Calculated properties

Crystal  Space group  Case  Theory  Volume per atom [Å³ per atom]  expt.
cubic Ca3PCl3  Pm-3m, #221  biaxial ε∥ = -3%, (001) plane  PET-MAD-S 1.6+D3(BJ) (machine-learned potential)  24.4  unstrained Ca3PCl3 (Pm-3m): volume 26.22 Å³/atom (diffraction)
orthorhombic ZrHfLaCsO6  Amm2, #38  2/2 SL  PBE  14.8  -
orthorhombic NbScB3  Cmcm, #63  -  r2SCAN  10.5  -
RbAuSe  Cmcm  -  r2SCAN+rVV10  31.3  volume 31.76 Å³/atom (diffraction)